DFT-r2SCAN predicts that Ti5Rh6Cu (Immm) has a root-mean-square Fermi velocity of 2.94 10⁵ m/s, a plasma frequency along a of 2.11 eV, a plasma frequency along b of 5.05 eV and a plasma frequency along c of 1.99 eV. Experimentally, CuAlS2 (I-42d) has a bulk modulus of 99 GPa (300 K, X-ray diffraction under pressure). PET-OMat-S (machine-learned potential) gives tetragonal copper aluminum sulfide (#84) a bulk modulus of 9 GPa. DFT-r2SCAN gives Ga substituting for Hg (site 1 of 2) in Cd5Hg3Te8 (Fmm2) (1 in 6) a lattice constant a of 9.356 Å, a lattice constant b of 18.55 Å, a lattice constant c of 13.02 Å, a mean distance from the doped site to its 4 nearest neighbours of 2.723 Å and a change in volume per atom of -0.237 %. r2SCAN+U+rVV10 gives monoclinic Fe₂TcI₈ (#12) a net magnetic moment of 0.00 μB/atom. DFT-HSE06 predicts that cubic PtIn₆Ga₂O₈ (#225) has a calculated band gap of 1.59 eV. r2SCAN+U predicts that rhombohedral CsIn₂NpI₆ (#146) has a field gradient Vzz (Cs) of 2.20 ×10²¹ V/m², a field gradient's asymmetry (Cs) of 0.00, a quadrupole coupling size (Cs) of 0.183 MHz and a highest NQR line (Cs) of 0.039 MHz. DFT-r2SCAN predicts that CaLaSn (I4/mmm) has a states at the Fermi level of 0.29 per eV per atom. r2SCAN+rVV10 predicts that monoclinic RbGdCl₄ (#13) has an energy above hull of 63 meV/atom, a cohesive energy of 4.27 eV/atom and a density of 3.36 g/cm³.